Simulation summary

Ag1 Co1 Cs3 O4 [Immm] | r2SCAN | volume 26.4 Å³/atom
RuGe2 [Cmce], +2% biaxial strain in the (001) plane | PBEsol | volume 16.2 Å³/atom
CaCN2 [R-3m], at 2 GPa | PBE | volume 14.4 Å³/atom; vs experiment: CaCN2 (R-3m) at ambient pressure: volume = 14.54 Å³/atom (diffraction)
TlCrF3 [I4/mcm] | r2SCAN+U | volume 15.4 Å³/atom
RbHgAuSe2 [Pccm] | r2SCAN+rVV10 | volume 32.5 Å³/atom
rutile stannic oxide | r2SCAN | volume 12.1 Å³/atom; vs experiment: volume = 11.97 Å³/atom (diffraction)
ordered Mg0.8Cd0.2S [I-4] | HSEsol | volume 22.7 Å³/atom
PbF2 [Fm-3m] | PBE | volume 17.9 Å³/atom; vs experiment: volume = 17.46 Å³/atom (diffraction)
Al8 Fe9 Y2 [R-3m] | r2SCAN | volume 14.8 Å³/atom
rock-salt scandium mononitride [Fm-3m] | r2SCAN | volume 11.4 Å³/atom; vs experiment: volume = 11.39 Å³/atom (diffraction)
niobium trisulphide (NbS3) [Pnma] | r2SCAN+rVV10 | volume 20.2 Å³/atom
P1 Pt1 Th1 [I41md] | PBEsol | volume 19.9 Å³/atom
Ba2 O6 V1 W1 [Fm-3m] | r2SCAN | volume 13.2 Å³/atom
vacancy-ordered double perovskite Cs2PtCl6 [Fm-3m] | r2SCAN+rVV10 | volume 28.9 Å³/atom; vs experiment: volume = 29.35 Å³/atom (diffraction)
Ge2 O3 Sr3 Te3 [R3m] | r2SCAN+rVV10 | volume 24.3 Å³/atom
Na1 Sr1 [Pm-3m] | PET-OMat-S (machine-learned potential) | volume 45.6 Å³/atom
ordered Ta0.5Nb0.5W [Pmmm] | PBEsol | volume 16.5 Å³/atom
(H3O)Ge2HBr2 [R3m] | r2SCAN+rVV10 | volume 17.9 Å³/atom
Hf2 N1 Zn1 [P63/mmc] | r2SCAN | volume 15.5 Å³/atom
Al2 Ni4 Sc1 Si2 Zr2 [Immm] | PBE | volume 15.0 Å³/atom
Er2 Ni1 Sb2 [R3m] | PBEsol | volume 23.4 Å³/atom
hexagonal vanadium diboride | LDA | volume 7.5 Å³/atom; vs experiment: volume = 7.82 Å³/atom (diffraction)
As3 B1 Ba3 [P63/m] | r2SCAN+rVV10 | volume 33.4 Å³/atom
2H-LiNbSe2 [P63/mmc] | HSE06 | volume 17.9 Å³/atom